Simulation summary

Calculations on Ti4AlSn2N2 [P-6m2, #187] with DFT (r2SCAN) yield an atomic volume of 15.0 A^3/atom.
Calculations on C26H10F4S4 [P2_1/c, #14] (under 1 GPa) with HSE06+D3(BJ) yield an atomic volume of 10.6 A^3/atom. Experiment gives C26H10F4S4 (P21/c) at ambient pressure a volume of 11.46 Å³/atom (113 K, diffraction).
Calculations on BaAg4Te3 [P4/mmm, #123] with r2SCAN+rVV10 yield an atomic volume of 27.1 A^3/atom.
With DFT (r2SCAN), we obtain for Ca3HfO5 [C2/m] an atomic volume of 14.6 A^3/atom.
With DFT (LDA), we obtain for BaAs2Sb [C2/m, #12] an atomic volume of 28.6 A^3/atom.
Calculations on TaO2 (tantalum dioxide) [Fmm2, #42] with r2SCAN+D3(BJ) yield an atomic volume of 12.5 A^3/atom. As measured, TaO2 (I41/a) has a volume of 11.31 Å³/atom (diffraction).
Calculations on CuAuSn [R-3m, #166] with DFT (PBEsol) yield an atomic volume of 18.7 A^3/atom.
With DFT (r2SCAN), we obtain for PbHg3S2Te2 [R3m, #160] an atomic volume of 32.8 A^3/atom.
With DFT (r2SCAN), we obtain for ScInGa2S6 [P31] an atomic volume of 23.8 A^3/atom.
Calculations on ScRh5Zn4 [P4/mmm, #123] with DFT (r2SCAN) yield an atomic volume of 13.9 A^3/atom.
With MS0, we obtain for VRu2Ga [P4_2/mmc, #131] an atomic volume of 13.3 A^3/atom.
With r2SCAN+rVV10, we obtain for Bi2Sn6Se9 [Cmcm, #63] an atomic volume of 27.6 A^3/atom.